1. BaSr3Zn4 in P4/mmm: r²SCAN DOS at E_F 0.64 per eV per atom
2. P2Se in Cm: r2SCAN+rVV10 elastic modulus c46 -6.1 GPa
3. TlAsO2 in Cc: HSE06 computed bandgap 3.17 eV
4. Zr2MnAu in P4/mmm: r²SCAN ⟨V_Bader⟩(Zr) 16.6 Å^3, ⟨V_Bader⟩(Mn) 19.6 Å^3, ⟨V_Bader⟩(Au) 24.6 Å^3
5. spinel cadmium chromium selenide, 300 K: r²SCAN frequency at 50% cumulative lattice thermal conductivity for 100 nm grains 54 cm⁻¹, frequency at 90% cumulative lattice thermal conductivity for 100 nm grains 133 cm⁻¹
6. strontium sulfoapatite (Sr10(PO4)6S): r²SCAN Sr RMS displacement per axis at 0 K 0.042 Å, P RMS displacement per axis at 0 K 0.042 Å, O RMS displacement per axis at 0 K 0.063 Å, S RMS displacement per axis at 0 K 0.054 Å
7. S68Sb24Ge8 glass: r2SCAN+rVV10 (remark: a learned potential made the glass) volumetric mass density 3.467 g/cc, E-modulus 18.479 GPa, mean coordination number 2.470, bond length averaged over all bonds 2.376 Å, energy of formation -0.169 eV atom⁻¹
8. ammonium trifluoroberyllate in P21/c: r2SCAN+rVV10 unsigned quadrupole coupling constant (QCC) of Be 0.434 MHz, highest zero-field quadrupole resonance frequency of the Be nuclei 0.234 MHz
9. La6Cu8P8O3 in C222: r²SCAN bulk resistivity times mean free path along the axis where the product is largest 375 ×10⁻¹⁶ Ω m²
10. TlCdVCl6 in C2/c: r2SCAN+U+rVV10 splitting between the top valence band and the next same-spin band 0.00 eV
11. CuBiS2 in Pnma, -0.8% uniaxial strain along [001]: r²SCAN maximum first-shell Bi–neighbour separation r_max 2.676 Å, average strain perpendicular to the loading direction 0.274 %
12. SnCdSeTe in Pmc21: r2SCAN+rVV10 DOS near E_F (about ±0.2 eV) 0.130 states/eV per atom
13. FrPO2N2H4 in P43212: r²SCAN ΔE_f -1.14 eV atom⁻¹
14. Zr3Mn4Ge4 in Immm: r²SCAN ΔE_f -0.57 eV atom⁻¹
15. chromium tantalate in I41md: r²SCAN bulk modulus 235 GPa; vs experiment: CrTaO4 (alloy, P42/mnm): bulk modulus 181 GPa
16. sulvanite Cu3NbS4 in P-43m, interstitial S, in the growth that favours it most: r2SCAN with HSE06 band edges formation energy (E_F = E_g/2) 1.24 eV
17. Cs2RbPaS4 in P2/m: r2SCAN+rVV10 ΔE_f -1.69 eV atom⁻¹
18. NaLi2V3O6 in Cm, lattice fixed to that of NaLi2Nb3O6: HSE06 computed bandgap 0.69 eV
19. lanthanum orthotellurate in P212121, hole transport: r2SCAN + SOC (remark: The holes are so heavy that they may hop rather than move in bands, which the calculation assumes) (PF/τ)_max (300 K) 6.9 ×10¹⁰ W/(m K² s), (PF/τ)_max (600 K) 6.5 ×10¹⁰ W/(m K² s), (PF/τ)_max (900 K) 6.4 ×10¹⁰ W/(m K² s)
20. Y2Ni5Cu5 in Pmmm: r²SCAN unscreened plasma frequency 3.63 eV, rms Fermi velocity ⟨v_F²⟩^(1/2) 3.48 ×10⁵ m/s, figure of merit ρ_0λ 14.1 ×10⁻¹⁶ Ω m², minimum plasma frequency 2.98 eV, highest plasma frequency ω_p in any direction 4.67 eV, ρ × λ (best axis) 9.55 ×10⁻¹⁶ Ω m²
21. a-Al2O3 with a crystalline NbWC2 overlayer, with 2 interfacial O atoms per nm²: r²SCAN (remark: a learned potential made the glass; this method failed its lab check) WF_eff 5.197 eV
22. La2MnNi9 in Cmmm: r²SCAN V_zz at the La nucleus 7.25 ×10²¹ V/m², (V_xx − V_yy)/V_zz at the La site 0.04, unsigned quadrupole coupling constant (QCC) of La 36.1 MHz, highest zero-field quadrupole resonance frequency of the La nuclei 7.74 MHz, V_zz at the Mn nucleus 7.62 ×10²¹ V/m², (V_xx − V_yy)/V_zz at the Mn site 0.77
23. C17H16BrNO in P21: r2SCAN+rVV10 V_zz at the O nucleus -18.1 ×10²¹ V/m², (V_xx − V_yy)/V_zz at the O site 0.32, unsigned quadrupole coupling constant (QCC) of O 11.2 MHz, highest zero-field quadrupole resonance frequency of the O nuclei 3.29 MHz, V_zz at the N nucleus -10.9 ×10²¹ V/m², (V_xx − V_yy)/V_zz at the N site 0.12
24. ordered SnSe0.8S0.2 in I4/mmm: r2SCAN+rVV10 Fermi-level DOS projected onto Sn 5s orbitals (per eV per Sn atom) 0.002, Fermi-level DOS projected onto Sn 5p orbitals (per eV per Sn atom) 0.015, Fermi-level DOS projected onto Se 4p orbitals (per eV per Se atom) 0.004, Fermi-level DOS projected onto S 3p orbitals (per eV per S atom) 0.003